Simulation summary

Experimentally, LiH (Fm-3m) has a linear thermal expansion coefficient of 35.2 10⁻⁶/K (NaCl type, 293 K, true coefficient, dilatometry), a heat capacity of 27.9 J/(mol K) (298.15 K) and a standard entropy of 20 J/(mol K) (298.15 K, evaluated compilation). GGA-PBEsol predicts that NaCl-type LiH (remark: doubtful) has a mean linear expansion coefficient α at room temperature of 27.14 10⁻⁶/K, a macroscopic Grüneisen parameter at room temperature of 1.087, a constant-pressure heat capacity (Cp) at room temperature of 27.36 J/(mol K) and an entropy at 298.15 K of 18.026 J/(mol K).
PET-OMAD-S (machine-learned potential) predicts that TlSbTe2 (R-3m) has a wavenumber of the lowest-lying optical phonon at the Brillouin zone centre (negative if imaginary) of 52.63 cm-1, a mean linear expansion coefficient α at room temperature of 25.56 10⁻⁶/K, a macroscopic Grüneisen parameter at room temperature of 1.971, a constant-pressure heat capacity (Cp) at room temperature of 103.00 J/(mol K) and an entropy at 298.15 K of 211.64 J/(mol K).
GGA-PBEsol gives Cs4H3F (Pm-3m) (remark: doubtful) a mean linear expansion coefficient α at room temperature of 44.39 10⁻⁶/K, a macroscopic Grüneisen parameter at room temperature of 1.494, a constant-pressure heat capacity (Cp) at room temperature of 175.60 J/(mol K) and an entropy at 298.15 K of 313.04 J/(mol K).
PET-OMAD-S (machine-learned potential) predicts that ScGaN2 (R-3m) has an entropy at 298.15 K of 71.76 J/(mol K).
PET-OMAD-S (machine-learned potential) predicts that ordered CdSe₀.₇₅S₀.₂₅ (Cm) has a mean linear expansion coefficient α at room temperature of 3.223 10⁻⁶/K, a macroscopic Grüneisen parameter at room temperature of 0.352, a constant-pressure heat capacity (Cp) at room temperature of 47.78 J/(mol K) and an entropy at 298.15 K of 83.70 J/(mol K).
PET-OMAD-S (machine-learned potential) predicts that L12 PdCu₃ (Pm3̄m) has a wavenumber of the lowest-lying optical phonon at the Brillouin zone centre (negative if imaginary) of 147.2 cm-1, a mean linear expansion coefficient α at room temperature of 13.92 10⁻⁶/K, a macroscopic Grüneisen parameter at room temperature of 2.143, a constant-pressure heat capacity (Cp) at room temperature of 97.04 J/(mol K) and an entropy at 298.15 K of 133.28 J/(mol K).
a learned potential, quasi-harmonic to first order, at constant pressure, on a structure that the potential relaxed and DFT didn't predicts that SrRuPH (P4/nmm) has a constant-pressure heat capacity at room temperature from a machine-learning potential of 74.4 J/(mol K).
r2SCAN, harmonic, at constant volume gives Li₃MoO₄ (P1̄) a C_V(298 K) from r2SCAN harmonic phonons of 147.2 J/(mol K).
a learned potential, harmonic, on a structure that the potential relaxed and DFT didn't predicts that Y₂Ni₂I (P6₃/mmc) has a first phononic band gap edge ratio from a machine-learned interatomic potential (upper/lower, 1 when there is no gap) of 1, a zero-point energy from a machine-learned potential of 23.5 meV atom⁻¹ and a vibrational entropy at 298 K from a machine-learning potential of 203.0 J/(mol K).
a learned potential, harmonic, on a structure that the potential relaxed and DFT didn't predicts that SnIr₂Se₂S (Pm) (element: Sn) has a zero-point energy from a machine-learned potential of 36.5 meV atom⁻¹, a vibrational entropy at 298 K from a machine-learning potential of 179.4 J/(mol K), a centroid of the Sn partial VDOS from a machine-learned force field (MLFF) of 163 cm-1 and an rms displacement of Sn along one axis at 298 K from a machine-learned potential of 0.066 Å.
PBEsol, quasi-harmonic to first order, at constant pressure predicts that SmThB₄C₄ (P4/m) has a C_p at room temperature (PBEsol) of 148 J/(mol K).
PBEsol, quasi-harmonic to first order, at constant pressure predicts that GdScIr₄ (F4̄3m) has a C_p at room temperature (PBEsol) of 150.0 J/(mol K).
As measured, TlNi2Se2 (I4/mmm) has a band gap of 0 eV (a metal, no gap) and a Sommerfeld coefficient of 40 mJ/(mol K²) (roughly, from the heat capacity, on a single crystal). PBEsol+DMFT at 600 K with a fixed double counting, paramagnetic gives TlNi₂Se₂ (I4/mmm) (double counting: fixed, kelvin: 600) a DMFT gap in the paramagnetic phase of 0.0 eV, a DMFT mass enhancement of 1.7, a DMFT Sommerfeld coefficient per mole of formula units of 22.0 mJ/(mol K²), a largest long-time local moment (z component, paramagnetic DMFT) of 0.3 μB and a maximum root-mean-square z component of the instantaneous local moment in DMFT of 1.05 μB.
In experiments on LiBr (Fm-3m) at ambient pressure, the linear thermal expansion coefficient is 49.8 10⁻⁶/K (300 K), the heat capacity is 48.94 J/(mol K) (298.15 K) and the standard entropy is 74.3 J/(mol K) (298 K). In experiments on LiBr (NaCl structure, Fm-3m) at ambient pressure, the Grüneisen parameter is 1.88 (298 K, thermal expansion data). GGA-PBE predicts that rock-salt LiBr (Fm-3m) (at 10 GPa) has a mean linear expansion coefficient α at room temperature of 17.37 10⁻⁶/K, a macroscopic Grüneisen parameter at room temperature of 1.504, a constant-pressure heat capacity (Cp) at room temperature of 45.90 J/(mol K) and an entropy at 298.15 K of 57.76 J/(mol K).
r2SCAN, harmonic predicts that Heusler GdAg₂In has a vibrational contribution to the entropy at 298 K using the r²SCAN functional of 191.6 J/(mol K), a softest cell-doubling zone-boundary phonon in r2SCAN (imaginary frequencies given as negative) of 17 cm-1, an ω_max(Γ) (r2SCAN, no LO-TO splitting) of 131 cm-1, a r²SCAN mean phonon frequency of 91 cm-1, a phonon zero-point energy computed with the r2SCAN functional of 16.9 meV atom⁻¹ and a most negative phonon frequency at the r²SCAN level (negative denotes imaginary, 0 if there are no imaginary modes) of 0 cm-1.
PBEsol, harmonic, at constant volume predicts that Li₂RhIn (F4̄3m) has a constant-volume heat capacity at 298 K (PBEsol, harmonic approximation) of 88.4 J/(mol K).